Formula & Symmetry & Theory & Volume [Å³ per atom] & expt. \\
\hline
monoclinic Ni$_2$O$_7$V$_2$ & #14 & r2SCAN+U & 11.4 & volume = 11.33 Å³/atom (diffraction) \\
InGa3Al3Sb7 & R3m & PET-OMAD-S (machine-learned potential) & 29.6 & - \\